Ba2Sb2O7 (Imma), at 600 K | r²SCAN | median free path of the heat carriers: 3.9 nm | median speed of heat-carrying phonons: 2.2 km/s | median phonon lifetime (heat-carrying modes): 2.2 ps
Li3AlMo2O6(AsO4)2 (P-1, No. 2), electrons | HSE06 with spin–orbit coupling | thermoelectric power (TEP) at 600 K with doping of 1e+18 per cubic centimetre: -764 μV/K | thermoelectric power (TEP) at 600 K with doping of 1e+19 per cubic centimetre: -565 μV/K | thermoelectric power (TEP) at 600 K with doping of 1e+20 per cubic centimetre: -367 μV/K | thermoelectric power (TEP) at 600 K with doping of 1e+21 per cubic centimetre: -171 μV/K
Au2PdAl (Cmcm, No. 63) | r²SCAN | real part ε_1 of the complex permittivity for 633 nm light: -9.8 | imaginary part of the dielectric function at 633 nm: 17
glassy La18.18O63.64Si18.18, substitutional As impurity at the Si site | HSE (remark: this method failed its lab check; a learned potential made the glass) | σ of ε(+1/0) − E_VBM over sites: 0.43 eV | σ of ε(0/-1) − E_VBM over sites: 0.42 eV | σ of ε(+1/-1) − E_VBM over sites: 0.36 eV
glassy HfO2–Al2O3–ZrO2 (74.3 mol% HfO2, 9.3 mol% Al2O3, 16.4 mol% ZrO2) | r²SCAN (remark: a learned potential made the glass) | dielectric constant κ (static): 18.216
CrPt2Cu (P4/mmm, No. 123) | r²SCAN | bulk modulus: 204 GPa
BaPb2Bi2 (I4/mmm, No. 139), (112) surface | r2SCAN+rVV10 | work function φ: 3.61 eV
Ti6WO12 (R-3, No. 148) | HISS | largest single-site spin moment (m_max): 0.784 μ_B
SiO2(amorphous)/HfO2(largely crystalline) with a layer of 75% Sn–25% Ge mixed oxide | r²SCAN (remark: a learned potential made the glass) | shift in threshold voltage: 0.030 V | Δt (thickness added to the stack): 2.745 Å | energy relative to the crystalline oxide, normalised per cation: 0.700 eV
glassy Al40O60, substitutional Se impurity at the Al site, site-to-site average | HSE (remark: this method missed its lab check; a learned potential made the glass; only 1 of 6 sites gave a value) | vertical (Franck–Condon) +2 → +3 transition level above the VBM: -1.18 eV | unrelaxed charge transition level, energy below E_CBM, +2 → +3 in the +2 geometry: 6.70 eV
HgCl2 (R-3m) | rev-vdW-DF2 | elastic constant C33: 24.04 GPa | elastic constant C44: 5.17 GPa | ν_VRH: 0.413
Al5N2P2Sb (R3m, No. 160), under uniaxial strain of +2.25% in the [11-20] direction | rMGGAC | theoretical VBM–CBM gap: 0.00 eV
Ba2AgSi3 (Fddd, No. 70), substitutional As impurity at the Si site, Wyckoff site 16f, x = 0.12, y = 0.47, z = 0.12, optimal growth conditions for forming this defect | r2SCAN with HSE06 band edges | defect formation energy at the valence band maximum (q = +1): 0.31 eV | defect formation energy at the valence band maximum (q = 0): 0.47 eV
BaGeOF4 (Pbcm, No. 57), substitutional Al impurity at the Ge site, at the defect's most favorable μ limit | r2SCAN with HSE06 band edges (remark: further charges may be stable) | defect formation energy at the valence band maximum (q = 0): 1.48 eV | defect formation energy at the valence band maximum (q = -1): 3.60 eV
Cu3TaSe2S2 (Cmm2, No. 35) | r²SCAN | theoretical smallest valence-to-conduction band separation at the same k-point: 2.33 eV | theoretical band gap with SOC: 1.85 eV
Fr2LiEuCl6 (Fm-3m, No. 225) | r2SCAN+rVV10 | highest-frequency Cl NQR line: 4.50 MHz
AgMgSn2Te4 (P2/m, No. 10), (001) surface, top layer half a layer of AgSn, then Te | r2SCAN+rVV10 | outward displacement of the outermost Ag atoms relative to the slab centre: -2.19 Å | outward displacement of the outermost Sn atoms relative to the slab centre: -0.08 Å
zircon-type thulium vanadate | GGA-PBEsol | V/N: 12.7 Å^3/atom; vs experiment: volume 12.66 Å³/atom (diffraction)
P63/mmc ZrNi3(10-10)/Ibam SiS2(110) junction | r2SCAN+rVV10 (remark: this method failed a lab check: work of separation) | interface separation energy: 1.63 J/m²
C8H5F (P21, No. 4) | r2SCAN+rVV10 | number of 2p electrons per carbon atom in filled states: 2.8 | mean energy of the filled carbon 2p states measured from the valence band edge: -4.38 eV | number of 1s electrons per hydrogen atom in filled states: 0.7 | mean energy of the filled hydrogen 1s states measured from the valence band edge: -6.14 eV | number of 2p electrons per fluorine atom in filled states: 5.3 | mean energy of the filled fluorine 2p states measured from the valence band edge: -5.79 eV
Ba2AgZn2 (Amm2) | r²SCAN | electric field gradient (EFG) V_zz at silver nuclei: 7.43 ×10²¹ V/m² | EFG asymmetry parameter η at the Ag site: 0.05
ordered Hf0.5Zr1.5Ir (Pmc21, No. 26) | r²SCAN | electric field gradient (EFG) V_zz at hafnium nuclei: -10.9 ×10²¹ V/m² | absolute value of eQV_zz/h at the hafnium nucleus: 884 MHz | highest-frequency Hf NQR line: 187 MHz
Li2LaYSe4 (P2/m) | r²SCAN | electric field gradient (EFG) V_zz at lanthanum nuclei: 3.03 ×10²¹ V/m² | EFG asymmetry parameter η at the La site: 0.50 | absolute value of eQV_zz/h at the lanthanum nucleus: 15.1 MHz | highest-frequency La NQR line: 3.15 MHz | electric field gradient (EFG) V_zz at yttrium nuclei: 1.12 ×10²¹ V/m² | EFG asymmetry parameter η at the Y site: 0.57
P-4m2 InGaP2(100) [zincblende (110)] on I-42d CdSiAs2(110) | r2SCAN+rVV10 (remark: not checked against measurements) | VBO (InGaP2 relative to CdSiAs2): -0.15 eV | CBO (InGaP2 relative to CdSiAs2): 0.11 eV
barium manganese niobate (Ba3MnNb2O9) (P-3m1, No. 164) | r2SCAN+U | thermal pressure coefficient along the a axis at 300 K: 4.2 MPa/K | b-axis thermal pressure coefficient at 300 K: 4.2 MPa/K | c-axis thermal pressure coefficient at 300 K: 4.0 MPa/K
chalcopyrite copper aluminum telluride, Te self-interstitial | DD-RSH-CAM (remark: further charges may be stable) | charge-state transition level (0/2−) referenced to the VBM: 1.88 eV | charge-state transition level (0/2−) under the CBM: 0.70 eV
Rb2ZnH4 (Pnma, No. 62), substitutional Al impurity at the Zn site | r2SCAN with HSE06 band edges | zero-phonon line (ZPL) for hole capture at q = 0: 4.00 eV | reorganisation energy λ for hole capture by a centre of charge 0: 1.69 eV | average phonon energy for hole capture in charge state 0: 97 meV | classical NMP hole-capture barrier (initial charge state 0): 0.79 eV | vertical emission energy for radiative hole capture by the 0 state: 2.31 eV | PL band width W(300 K) for hole capture by the 0 state: 0.98 eV
tilasite (CaMg(AsO4)F) | r²SCAN | dE_g/dP: 52.9 meV/GPa | theoretical derivative of the band gap with respect to ln V: -4.82 eV | theoretical hydrostatic deformation potential of the lowest direct gap (dE/d ln V): -4.82 eV | K: 91.2 GPa
NbIr2Pt (P4/mmm, No. 123) | r²SCAN | unscreened Drude ħω_p: 5.06 eV | smallest principal Drude plasma energy ħω_p: 4.98 eV | first (lowest) plasmon energy: 13.33 eV | total solar absorptance of an opaque surface: 39 % | fraction of daylight transmitted by a 10-nm-thick film: 8 % | spectral width of the hyperbolic regime: 0.00 eV
Hf2ON2 (P1) | r²SCAN | energy above hull (E_hull): 6 meV/atom | cohesive energy (E_coh): 7.49 eV per atom | mass per unit volume: 10.49 g cm⁻³ | formation energy with SOC: -2.460 eV per atom
Rb3VTe3Se (R3m, No. 160) | r2SCAN+rVV10 | valence-band separation E_v1 − E_v2: 0.23 eV
SrAuSi3 (I4mm, No. 107) | SCAN | V/N: 18.9 Å^3/atom